Computed values

When La3AgSn (space group C2/m) is calculated with DFT (r2SCAN), the 5d-projected local density of states at the Fermi level per eV per lanthanum atom is 0.99, the 4f-projected local density of states at the Fermi level per eV per lanthanum atom is 0.10, the 4d-projected local density of states at the Fermi level per eV per silver atom is 0.051, the 5s-projected local density of states at the Fermi level per eV per tin atom is 0.020 and the 5p-projected local density of states at the Fermi level per eV per tin atom is 0.26.
When Fm-3m KBr(100) on P4/nmm BaHI(001) is calculated with r2SCAN+rVV10, the interface separation energy is 0.255 J/m^2, the d_min (film–substrate) is 3.36 Å and the interface dipole potential step ΔV is -1.27 eV.
When BaO2 (space group Cmcm) (-2.4% [010] uniaxial strain) is calculated with DFT-PBEsol (remark: without LO-TO splitting), the ω_max(Γ) is 893 cm^-1. In experiments on unstrained BaO2 (I4/mmm), the highest zone-centre phonon is 843 cm⁻¹ (powder, Raman).
We ran r2SCAN with HSE06 band edges on Cr_{Cu} in Cu2BeSiS4 (space group I-42m) (remark: further charges may be stable) and found that its spectral width of the emission at room temperature (e⁻ capture, initial q = +1) is 0.27 eV.
When CaLa2VO6 (space group P21/c) is calculated with r2SCAN+U, the second-order elastic constant C44 is 70.8 GPa, the second-order elastic constant C55 is 67.5 GPa, the second-order elastic constant C66 is 76.8 GPa, the second-order elastic constant C15 is -1.2 GPa, the second-order elastic constant C25 is 12.5 GPa and the second-order elastic constant C35 is -15.8 GPa.
When Ti5Co3 (space group P4/mmm) is calculated with DFT (r2SCAN), the electron occupation of the 3d subshell per titanium atom is 3.0, the Ti 3d-band center vs. E_F (occupied states) is -1.67 eV, the electron occupation of the 3d subshell per cobalt atom is 7.8 and the Co 3d-band center vs. E_F (occupied states) is -2.49 eV.
We ran DFT (r2SCAN) on NiAs-type FeSb and found that its density is 7.99 g/cc, its cohesive energy per atom is 3.52 eV per atom and its electronic DOS g(E_F) is 0.511 per eV per atom. As measured, it has a density of 8.05 g/cm³ (hexagonal, X-ray diffraction).
When Ti2AlC in contact with c-BN(001) is calculated with r2SCAN with HSE06 band edges (remark: this method failed its lab check), the φ_Bn is 2.52 eV and the φ_Bp is 3.26 eV.
We ran vdW-DF3-opt1 on CBrN (space group P4/nmm) (under 1 GPa) and found that its computed band-gap energy is 4.46 eV.
We ran DFT (r2SCAN) on BaSO4 (space group Pnma) and found that its shortest S–O bond length is 1.47 Å and its shortest Ba–O bond length is 2.78 Å.
We ran r2SCAN0 on Hg2Cd6S7Se (space group P3m1) and found that its computed lowest direct band-gap energy E_dir is 2.169 eV and its 50th-percentile optical transition energy is 7.318 eV.
When melilite-type Ba2MgSi2O7 is calculated with DFT (r2SCAN), the square root of the per-axis mean-square displacement (MSD) of Ba at 0 K is 0.037 Å, the square root of the per-axis mean-square displacement (MSD) of Mg at 0 K is 0.050 Å, the square root of the per-axis mean-square displacement (MSD) of Si at 0 K is 0.042 Å and the square root of the per-axis mean-square displacement (MSD) of O at 0 K is 0.059 Å.
When CrI3 (space group C2/m) is calculated with r2SCAN+U+rVV10, the mean Cr on-site force constant is 143 N/m and the mean I on-site force constant is 72 N/m.
When Y2ScS3 (space group P-3m1) is calculated with DFT (r2SCAN), the shortest Sc–S bond length is 2.64 Å and the shortest Y–S bond length is 2.75 Å.
When C6H9N3O5S (space group Cc) is calculated with r2SCAN+rVV10, the m_e* along c is 7.8 m_0, the electron effective mass along the b axis is 11 m_0 and the electron effective mass perpendicular to the bc plane is 33 m_0.
We ran DFT-PBEsol on Rb2SnCl6 (space group R-3) and found that its lowest zone-center optical phonon frequency (negative if imaginary) is 18.72 cm^-1, its average high-frequency dielectric constant is 2.962 and its static refractive index n(0) averaged over directions is 1.721. Experiment gives Rb2SnCl6 (Fm-3m) a refractive index of 1.658 (at 589 nm).
We ran hybrid DFT (HSE06) on NiNb3Se6 (space group P6_322) and found that its computed band-gap energy is 0.00 eV.
We ran DFT (r2SCAN) on Zr5Ir2 (space group C2/c) and found that its DOS at the Fermi level is 0.68 per eV per atom.
When TmFe6Sn6 (space group P6/mmm) is calculated with DFT (r2SCAN) (remark: 4f moments left out), the magnetic moment per atom is 0.00 Bohr magnetons per atom.
We ran DFT (r2SCAN) on Fe3Ge (space group Pm-3n) and found that its zz component of the Fe electric-field-gradient tensor in its principal axis system is -6.51 ×10²¹ V/m², its η_Q(Fe) is 0.00 and its zz component of the Ge electric-field-gradient tensor in its principal axis system is 0.00 ×10²¹ V/m².
When K4ZrTe4 (space group P4_2/nmc) is calculated with hybrid DFT (HSE06), the computed E_g (direct) is 2.93 eV, the computed band gap in the presence of spin-orbit coupling is 2.85 eV and the computed min. direct gap (incl. SOC) is 2.85 eV.
We ran r2SCAN+U on Y2NiPdO6 (space group P2_1/c) (at T = 600 K) and found that its a-axis κ_ph within one 100 nm crystallite is 2.2 W m-1 K-1, its single-grain lattice thermal conductivity κ_l (b axis, 100 nm grain) is 2.6 W m-1 K-1 and its κ_L along c in a single 100 nm grain is 2.2 W m-1 K-1.
We ran DFT (r2SCAN) on Ac2Au3Al4Sn (space group P-4m2) and found that its lightness in the CIE L*a*b* color space is 77, its colour parameter a* is 0.00, its colour coordinate b* is -1 and its C*_ab is 1.
When Rb4H2S (space group I41/amd) is calculated with r2SCAN+rVV10, the Pugh's ratio B/G is 1.83, the longitudinal wave velocity is 3.07 km s⁻¹, the shear wave velocity is 1.73 km s⁻¹, the v_m is 1.92 km s⁻¹, the Debye temperature is 180 K and the κ_ph,min is 0.36 W m-1 K-1.